First-principles data

## GaTi4Se4S4 (space group F-43m)
r2SCAN results
ρ: 4.21 g/cm^3
energy relative to competing phases: 11 meV atom⁻¹
E_coh per atom: 4.70 eV atom⁻¹

## trigonal CdZn2SeTe2 (space group P3m1)
r2SCAN results
unit-cell parameter a: 4.312 angstrom
cell length c: 10.68 angstrom
ρ: 5.575 g/cm^3
avg. NN distance rNN: 2.589 angstrom

## triclinic BSeS (space group P-1)
r2SCAN results
remark: doubtful: it includes the strain energy of another functional's geometry
E_form: -0.3 eV atom⁻¹

## triclinic La3Mo4O16F (space group P-1)
r2SCAN results
calculated direct-gap volume deformation potential aV: -0.18 eV
inverse volume compressibility: 63.7 GPa

## MgZnGeO4 (space group Imma)
r2SCAN results
formation energy relative to the convex hull: 33 meV atom⁻¹
E_coh per atom: 4.77 eV atom⁻¹
ρ: 5.28 g/cm^3

## tetragonal Ag4BiF10 (space group I4/m)
r2SCAN results
occupation n_2p per F atom: 5.6
occupied F 2p band center relative to the Fermi level: -3.40 eV

## tetragonal BaMnCm2S5 (space group I4/mcm)
r2SCAN results
modulus of elasticity in shear: 33.8 GPa
E-modulus: 86.3 GPa
Poisson's ratio ν: 0.28
ρ: 6.72 g/cm^3
inverse volume compressibility: 64.2 GPa
AU: 0.08

## InGa3As2Sb2 (space group R3m), +3% biaxial strain in the (11-20) plane, other dimensions held
PBEsol results
lowest q = 0 optical phonon frequency ν_opt (minus sign if imaginary): 33.18 cm⁻¹

## cubic LuPd(110)/tetragonal W5Si3(110) interface
r2SCAN+rVV10 results
separation work: 3.30 J m-2
shortest interfacial contact distance: 2.68 angstrom
junction contact potential: -1.17 eV

## Bi2InSe4Cl (space group C2/m)
r2SCAN+rVV10 results
mh* (11° from a): 0.38 m0
b-axis hole mass mh,b: 0.47 m0
effective mass of holes at 11° to the ab-plane normal: 1.2 m0

## Mn2GeS4 (space group Pnma), at 300 K
r2SCAN results
median phonon MFP for thermal transport: 36 nm
κ-weighted median phonon speed: 2.7 km s⁻¹
median phonon scattering time for heat-carrying modes: 11 ps

## D019 Mn3Ga, Hf in dilute solid solution
r2SCAN results
remark: it replaces Mn
heat of solution ΔH_sol at the solubility limit: 0.78 eV
relaxation volume ΔV_rel: 8.4 Å³ per solute atom
impurity moment μ_imp: -0.6 Bohr magnetons

## L12 LaPd3 (space group Pm-3m)
BEEF-vdW results
volume per atom: 20 Å³/atom
experiment: volume = 18.89 Å³/atom (diffraction)

## triclinic SrZnSn(PO4)2 (space group P-1)
r2SCAN results
C11: 94.7 GPa
C12: 34.4 GPa
C13: 27.2 GPa
C22: 75.0 GPa
C23: 27.5 GPa
C33: 76.1 GPa

## tetragonal Ta2PdPt9 (space group P4/mmm)
r2SCAN results
volume per atom: 16 Å³/atom

## tetragonal ordered Al2CSe0.5S0.5 (space group I-4)
r2SCAN results
C11: 180 GPa
C12: 78.4 GPa
C13: 87.4 GPa
C33: 171 GPa
C44: 99.8 GPa
C66: 86.7 GPa